When Zn₂TiO₄ (Imma, #74) is calculated with HSE06 hybrid DFT, the total magnetic moment per atom is 0.00 μB/atom.
When AlAsO₄ (P1, #1) is calculated with HSE06 hybrid DFT, the calculated density is 2.877 g/cm3, the average nearest-neighbour interatomic distance is 1.672 Å, the cell parameter a is 7.278 Å, the unit cell dimension b is 7.290 Å and the unit-cell edge length c is 8.832 Å. In experiments on AlAsO4 (trigonal, P3121), the density is 3.36 g/cm³ (293 K, X-ray density).
When Y₂(SeO₄)₃ (R3̄c, #167) is calculated with r2SCAN meta-GGA, the main component V_zz of the EFG tensor at Y is 0.79 ×10²¹ V/m², the Y quadrupolar asymmetry parameter η_Q is 0.00, the main component V_zz of the EFG tensor at Se is 1.50 ×10²¹ V/m² and the Se quadrupolar asymmetry parameter η_Q is 0.22.
When SrCaY2Au4Zn4 (C2/m) (+1.2% biaxial strain in the (001) plane) is calculated with r2SCAN meta-GGA, the maximum distance from Zn to its first-shell neighbors is 2.627 Å and the strain along the (001) plane normal is -1.125 %.
When Ti6V2Mo (P-1) is calculated with r2SCAN meta-GGA, the second-order elastic constant C11 is 195 GPa, the second-order elastic constant C12 is 79.6 GPa, the second-order elastic constant C13 is 72.4 GPa, the second-order elastic constant C22 is 196 GPa, the second-order elastic constant C23 is 102 GPa and the second-order elastic constant C33 is 179 GPa.
When interstitial H in CdZnS2 (Pna21) is calculated with r²SCAN with HSE06 band edges, the (+/−) defect level above the top of the valence band is 2.10 eV and the (+/−) defect level below the bottom of the conduction band is 0.59 eV.
When BiAlSeCl₄ (I4̄, #82) is calculated with r²SCAN+rVV10, the magnitude of e²qQ/h at the Al site is 4.00 MHz, the highest ν_NQR(Al) is 1.08 MHz, the main component V_zz of the EFG tensor at Se is 5.72 ×10²¹ V/m² and the Se quadrupolar asymmetry parameter η_Q is 0.46.
When GaTaO₄ (Cmmm, #65) (+3% uniaxial strain parallel to [100]) is calculated with DFT (PBEsol), the lowest q = 0 optical phonon frequency ν_opt (minus sign if imaginary) is 117.0 cm⁻¹, the direction-averaged lattice contribution to the thermal conductivity at 300 K is 14.72 W/(m K) and the lattice thermal conductivity (κ_xx + κ_yy + κ_zz)/3 at 300 K with one isotope per element is 14.75 W/(m K).
When MgHfPd₂ (Fm3̄m, #225) is calculated with r²SCAN-L, the heat of formation is -0.66 eV/atom.
We ran r2SCAN meta-GGA on Mo₂PdCu (Pmma, #51) and found that its volume is 14.6 Å³/atom.
When AsO₂(001) (Pnma, #62) (terminated by 2 O (out of AsO₂), with As, As (out of AsO₂), 2 O, 2 O, AsO₂, As, As and AsO₂ beneath, from the bulk band edges) is calculated with r²SCAN+rVV10, the E_vac − E_CBM is 3.30 eV.
We ran the study of a defect (r²SCAN, along one configuration coordinate) on Ag on Zn's site in CaZnOS (P63mc) and found that its defect luminescence FWHM at 300 K is 0.42 eV and its Huang–Rhys parameter S of the defect center is 10.4.
We ran MACE-MPA-0 (machine-learned potential) on InGa₂AlO₆ (P1, #1) and found that its polycrystalline transverse sound velocity is 3.464 km s⁻¹ and its Debye characteristic temperature from elastic data is 523.3 K.
We ran HSE06 hybrid DFT on BeZn₃Te₄ (I4̄2m, #121) (biaxial ε_∥ = -2%, (001) plane) and found that its calculated smallest valence-to-conduction band gap at the same k-point is 2.780 eV.
When LaNi₉Si₄ (I4/mcm, #140) is calculated with r2SCAN meta-GGA, the calculated E_gap is 0.00 eV. When it is measured, the band gap is 0 eV (a metal, no gap).
We ran r2SCAN meta-GGA on Y₅In₂As (I4/mcm, #140) and found that its DOS at E_F is 0.62 per eV per atom.